DFT results

crystal, space group, functional, "constant-volume heat capacity (Cv, 50 K) [J/(mol K)]", "constant-volume heat capacity (Cv, 100 K) [J/(mol K)]", "constant-volume heat capacity (Cv, 200 K) [J/(mol K)]", "constant-volume heat capacity (Cv, 298 K) [J/(mol K)]", "constant-volume heat capacity (Cv, 600 K) [J/(mol K)]", "constant-volume heat capacity (Cv, 1000 K) [J/(mol K)]", measured
monoclinic Sr2MnUO6, P2_1/c, r2SCAN+U, 44, 107, 179, 210, 238, 245, -
orthorhombic Al2GeO4, Ama2, DFT-r2SCAN, 16.8, 46.2, 91.7, 120.4, 156.1, 167.3, -
zinc-blende InP, F-43m, r2SCAN+rVV10, 14.6, 26.6, 40.2, 45.0, 48.6, 49.4, heat capacity = 45.44 J/(mol K) (cubic)
hcp Al, P63/mmc, DFT-r2SCAN, 3.2, 11.8, 20.0, 22.5, 24.3, 24.7, "Al (fcc, Fm-3m): heat capacity = 24.2 J/(mol K) (298 K)"
rhombohedral Bi2S3, R-3m, r2SCAN+rVV10, 46.5, 84.5, 111.5, 118.5, 123.0, 124.0, Bi2S3 (Pnma): heat capacity = 122.2 J/(mol K) (298 K)
tetragonal LuCu2O4, I4_1/a, DFT-r2SCAN, 18.9, 53.9, 106.4, 135.1, 162.4, 170.1, -
orthorhombic AlPSe4, I222, r2SCAN+rVV10, 53.4, 85.8, 120.0, 133.8, 145.2, 148.2, -
D88 Zr5Si3, -, DFT-r2SCAN, 34.4, 101.6, 161.6, 180.8, 194.4, 197.6, -
β-CoSO4, -, r2SCAN+U, 15.0, 42.6, 76.2, 97.2, 128.4, 141.0, "CoSO4 (Cmcm): heat capacity = 103.6 J/(mol K) (powder, 298.15 K, adiabatic calorimetry)"
monoclinic FeSeS, P2_1/c, DFT-r2SCAN, 6.0, 27.3, 54.9, 64.5, 72.0, 73.8, -
Al4SiO8, C2/m, DFT-r2SCAN, 6, 42, 134, 200, 282, 308, -
Ruddlesden–Popper BaLa2In2O7, -, DFT-r2SCAN, 59, 137, 220, 254, 287, 294, -